Calculated properties

- Cs2NaAs (P63/mmc): r²SCAN+rVV10 ΔE(VB1–VB2) 0.00 eV
- columbite-type Nb2MgO6: GW (G0W0@r²SCAN) calculated bandgap energy 5.56 eV [observed: optical gap 4.2 eV (single crystal, 15 K, optical absorption edge)]
- Pt3Co2Fe3 (Immm, orthorhombic): r2SCAN meta-GGA Vzz at the Co nucleus 0.55 ×10²¹ V/m², magnitude of CQ(Co) 5.56 MHz, max. NQR freq. (Co) 1.17 MHz
- Co9Li3O16 (P1, triclinic): r²SCAN+U shifted to the HSE06 gap calculated absorption onset relative to the band gap 0.16 eV, threshold energy for direct absorption of 10 per micrometer 2.49 eV, direct absorption coefficient at 589 nm 4.2 per μm, theoretical maximum power conversion efficiency of a 0.5 μm thick solar cell from direct absorption 21.5 %